r2SCAN predicts that Ba3Pt4Sn4 (Immm) has a calculated energy gap of 0.00 eV.
G0W0 with spin-orbit coupling gives cubic HfSr6Se8 (Fm-3m) a calculated energy gap of 3.62 eV.
HSE06 gives rhombohedral InScSe2 (R-3m) a calculated energy gap of 0.48 eV.
HSE06 predicts that rhombohedral Pa2O5 (R-3m) has a calculated energy gap of 4.66 eV.
HSE06 predicts that rhombohedral Sr3N2 (R-3c) has a calculated energy gap of 1.01 eV.
HSE06 gives monoclinic BiAg3F6 (P2_1/c) a calculated energy gap of 3.93 eV.
PBEsol gives wolframite-type MoNiO4 (P2/c) (at a pressure of 5 GPa) a calculated energy gap of 0.00 eV. In experiments on MoNiO4 (P2/c) at ambient pressure, the band gap is 1.7 eV (polycrystal, 295 K, optical reflectance edge).
HSE06 gives orthorhombic UYS3 (Pnma) a calculated energy gap of 0.35 eV.